First-principles data

Task: estimate the DFT-r2SCAN result for Ho2LuNi2 (C2/m).
Answer: atomic volume 21.5 Å³ per atom

Task: estimate the DFT-r2SCAN result for Cu2MgSnS4 (Pmn21).
Answer: atomic volume 20.6 Å³ per atom

Task: estimate the DFT-PBEsol result for ScPd4PtH4 (Cmmm).
Answer: atomic volume 10.1 Å³ per atom

Q: What does PBE+D3(BJ) give for LiF (Fm-3m) (at 3 GPa)?
A: The atomic volume is 7.7 Å³ per atom.
Experiment gives LiF (Fm-3m) at ambient pressure a volume of 8.17 Å³/atom (diffraction).